First-principles data

formula; space group; case; measured; theory; remark; result
TiIrRuAl₆; P4mm, #99; -; -; r²SCAN; -; mean atomic volume 17.7 Å^3/atom
PbBi2Te4 on WSi2N4; -; -; -; HSE06 with r2SCAN's spin-orbit shift; -; calculated band gap of WSi₂N₄ 2.73 eV
CdZn₃S₄; R3m, #160; -; Cd0.25Zn0.75S (alloy, P63mc): band gap = 3.2 eV (film, optical absorption); GGA-PBEsol; -; calculated energy gap 1.49 eV
ScNiIrSn; F-43m; -; -; r²SCAN; -; magnitude of the Ni spin magnetic moment with spin-orbit coupling 0.58 Bohr magnetons
Cu₂Au₂Sn; P4/mbm, #127; -; -; r²SCAN; -; "main component V_zz of the EFG tensor at Cu 2.87 ×10²¹ V/m²; asymmetry parameter η of the Cu EFG tensor 0.10; modulus of the copper nuclear quadrupole coupling e²Qq/h 15.3 MHz; highest Cu NQR frequency 7.65 MHz; main component V_zz of the EFG tensor at Sn 14.2 ×10²¹ V/m²; asymmetry parameter η of the Sn EFG tensor 0.00"
Sc₂MgHf₂; P3̄m1, #164; -; -; r²SCAN; -; resistivity–mean free path product along the worst axis 276 ×10⁻¹⁶ Ω m²
amorphous Zr49Hf28Ta23 oxide; -; -; -; r2SCAN+rVV10; a learned potential made the glass; material density 7.34 g/cc
Ga₈SbAs₇; F4̄3m, #216; As(3d5/2) photoemission peak; -; HSE; -; binding energy relative to the valence band maximum 40.20 eV
amorphous Si65N18O9C8 at 2.671 g/cm³; -; -; -; r2SCAN+rVV10; a learned potential made the glass; "E 159.510 GPa; mean nearest-neighbour bond distance 2.031 Å; energy of formation -0.500 eV atom⁻¹; p -0.522 GPa"
Th6Mn23-type Y₆Fe₂₃; -; -; -; r2SCAN, with independent particles; -; "248 nm k value of the film 2.09; Re(ñ) of the film at 248 nm 1.48"
BiRhS; P2₁3, #198; electron carriers; -; HSE06 + spin-orbit coupling; -; "Seebeck coefficient at 300 K and a carrier concentration of 1e+18 cm⁻³ -658 μV/K; Seebeck coefficient at 300 K and a carrier concentration of 1e+19 cm⁻³ -460 μV/K; Seebeck coefficient at 300 K and a carrier concentration of 1e+20 cm⁻³ -264 μV/K; Seebeck coefficient at 300 K and a carrier concentration of 1e+21 cm⁻³ -90 μV/K"
ZrCuAgZn; F-43m; -; -; r²SCAN; -; E_f -0.12 eV atom⁻¹